With PBEsol, we obtain for SiFe2Al in Fm-3m a V/N of 10.7 A^3/atom.
Calculations on Li$_3$Bi in R3m with r2SCAN yield a V/N of 19.8 A^3/atom.
With r2SCAN+rVV10, we obtain for HgPt$_4$S$_5$ in P2/c a V/N of 19.1 A^3/atom.
Calculations on Ge$_6$SiAs$_4$ in Cm with r2SCAN+rVV10 yield a V/N of 22.8 A^3/atom.
Calculations on CsCl-type LiPb with PBE+D3 yield a V/N of 22.5 A^3/atom. Experiment gives it a volume of 21.84 Å³/atom (diffraction).
Calculations on LaCd$_2$Al$_2$ in I4/mmm with PBEsol yield a V/N of 22.5 A^3/atom.
With r2SCAN+rVV10, we obtain for HgZnAsO$_4$ in P-1 a V/N of 15.9 A^3/atom.
With HSE06, we obtain for Ba$_2$RhNbO$_6$ in Fm-3m a V/N of 13.1 A^3/atom.
Calculations on Ni$_3$V$_2$O$_6$ in P-1 with r2SCAN+U yield a V/N of 9.9 A^3/atom.
Calculations on As2O2Cl6 in C2/m with r2SCAN+D4 yield a V/N of 26.2 A^3/atom.
Calculations on ScMn$_2$H$_4$ in I4$_1$/a with r2SCAN yield a V/N of 8.6 A^3/atom.
Calculations on K$_2$Ag$_2$F$_5$ in Pmn2$_1$ with r2SCAN yield a V/N of 17.8 A^3/atom.
With MS2, we obtain for cubic K3Sb in Fm-3m a V/N of 37.7 A^3/atom. Experimentally, it has a volume of 38.29 Å³/atom (diffraction).
With r2SCAN, we obtain for AuInTe2 in I-42d a V/N of 33.4 A^3/atom.
Calculations on CmB$_6$ in Pm-3m with r2SCAN yield a V/N of 9.9 A^3/atom.
With PET-OMAD-S (machine-learned potential), we obtain for AgPb3 in Pm-3m a V/N of 26.8 A^3/atom.
Calculations on TaVCo$_2$As$_2$ in Pmn2$_1$ with r2SCAN yield a V/N of 13.3 A^3/atom.
Calculations on B2 RhAl with PET-OMAD-S (machine-learned potential) yield a V/N of 13.1 A^3/atom.
With r2SCAN, we obtain for MgZrGa$_2$ in P4/mmm a V/N of 17.8 A^3/atom.
Calculations on LiLa2VO6 in P21/c with r2SCAN yield a V/N of 11.7 A^3/atom.
With PET-OMat-S (machine-learned potential), we obtain for NaMgAs in P4/nmm a V/N of 23.4 A^3/atom. When NaMgAs (P4/nmm) is measured, the volume is 23.26 Å³/atom (diffraction).
Calculations on SrCu$_2$Si in R-3m with r2SCAN yield a V/N of 19.5 A^3/atom.
Calculations on Pt$_2$CuAl in I-4m2 with r2SCAN yield a V/N of 14.0 A^3/atom.
With r2SCAN, we obtain for NaGaS in Cmcm a V/N of 20.8 A^3/atom.